Calculated properties

According to PBEsol, fcc Al (external pressure of 10 GPa) has a coefficient of linear expansion at room temperature averaged over the three principal axes of 11.81 10⁻⁶/K, a Grüneisen constant γ at room temperature of 1.766, a constant-pressure heat capacity (Cp) at room temperature of 22.51 J/(mol K) and a S(298.15 K) of 22.71 J/(mol K). As measured, Al (Fm-3m) at ambient pressure has a linear thermal expansion coefficient of 23.6 10⁻⁶/K (wrought), a Grüneisen parameter of 2.19, a heat capacity of 24.2 J/(mol K) (293 K) and a standard entropy of 6.769 cal/(mol K) (298.1 K, low-temperature calorimetry).

According to PBEsol, CuAu-ordered Ga2AsP has a S(298.15 K) of 118.88 J/(mol K).

At the r2SCAN+U, quasi-harmonic to first order, at constant pressure, with the electrons' part, if any level, elpasolite-type K2LiFeF6 [Fm-3m] shows a C_p(300 K) from r2SCAN+U of 230 J/(mol K).

According to PET-MAD, harmonic, on a structure that the potential relaxed and DFT didn't, orthorhombic RuTh2N3 [Immm, orthorhombic] (element: N) has a first phononic band gap edge ratio from a machine-learned interatomic potential (upper/lower, 1 when there is no gap) of 1.03, an E_ZP (ML potential) of 51.1 meV/atom, a vibrational contribution to the entropy at T = 298 K (ML potential) of 159.6 J/(mol K), a N phonon band center (MLIP) of 417 cm-1, a force constant averaged over N atoms (ML potential) of 166 N/m and a one-dimensional root-mean-square displacement of nitrogen at 0 K (MLIP) of 0.0579 angstrom.

At the r2SCAN, harmonic level, KMgBi [P4/nmm] (element: K) shows an upper-to-lower edge frequency ratio of the lowest phonon band gap (r2SCAN, 1 if no gap) of 1.31, a r2SCAN zero-point vibrational energy of 22.6 meV/atom, a harmonic vibrational entropy at 298 K from r2SCAN of 127.5 J/(mol K), a C_v (r2SCAN, harmonic, T = 298 K) of 72.3 J/(mol K), an average vibrational frequency of K (r2SCAN) of 99 cm-1 and a square root of the one-axis MSD of potassium atoms at 298 K calculated with the r²SCAN functional of 0.157 angstrom.

According to PBEsol, alpha-Ti [P63/mmc] has a min. optical phonon freq. at Γ (imag. as negative) of 127.3 cm-1, a coefficient of linear expansion at room temperature averaged over the three principal axes of 7.402 10⁻⁶/K, a Grüneisen constant γ at room temperature of 1.097, a constant-pressure heat capacity (Cp) at room temperature of 24.31 J/(mol K) and a S(298.15 K) of 31.75 J/(mol K). Measurements on it find a linear thermal expansion coefficient of 8.35 10⁻⁶/K (hcp), a Grüneisen parameter of 1.2, a heat capacity of 26 J/(mol K) (α, 298 K) and a standard entropy of 30.7 J/(mol K) (298.15 K, evaluated compilation).

According to PET-OMAD-S (machine-learned potential), γ''-Ni3Nb has a min. optical phonon freq. at Γ (imag. as negative) of 182.2 cm-1, a coefficient of linear expansion at room temperature averaged over the three principal axes of 10.67 10⁻⁶/K, a linear thermal expansivity normal to the c-axis at room temperature of 6.584 10⁻⁶/K, an α_c at room temperature of 18.85 10⁻⁶/K, a Grüneisen constant γ at room temperature of 2.095 and a constant-pressure heat capacity (Cp) at room temperature of 94.56 J/(mol K).

According to PBEsol, quasi-harmonic to first order, at constant pressure, 3R-CuLaO2 has a constant-pressure heat capacity at room temperature calculated with PBEsol of 84.4 J/(mol K).

At the PBEsol level, D022 TiAl3 [I4/mmm] (at 1.5 GPa) shows a S(298.15 K) of 87.72 J/(mol K). In the lab, TiAl3 (γ, I4/mmm) at ambient pressure shows a standard entropy of 94.6 J/(mol K) (298 K).

At the PET-OMAD-S (machine-learned potential) level, CaAl2Si2-type Mg2BaAs2 [P-3m1, trigonal] shows a min. optical phonon freq. at Γ (imag. as negative) of 91.12 cm-1, a coefficient of linear expansion at room temperature averaged over the three principal axes of 13.34 10⁻⁶/K, a linear thermal expansivity normal to the c-axis at room temperature of 14.49 10⁻⁶/K, an α_c at room temperature of 11.04 10⁻⁶/K, a Grüneisen constant γ at room temperature of 1.258 and a constant-pressure heat capacity (Cp) at room temperature of 119.65 J/(mol K).

At the PBEsol, harmonic, at constant volume level, ThSnSe [P4/nmm] shows a harmonic C_v(298 K) from PBEsol of 72.6 J/(mol K).

According to PET-OMAD, quasi-harmonic to first order, at constant pressure (on a structure that the potential relaxed and DFT didn't), orthorhombic ReSbO6 [Ima2, orthorhombic] has a molar heat capacity C_p at room temperature using a machine-learning force field of 145.6 J/(mol K).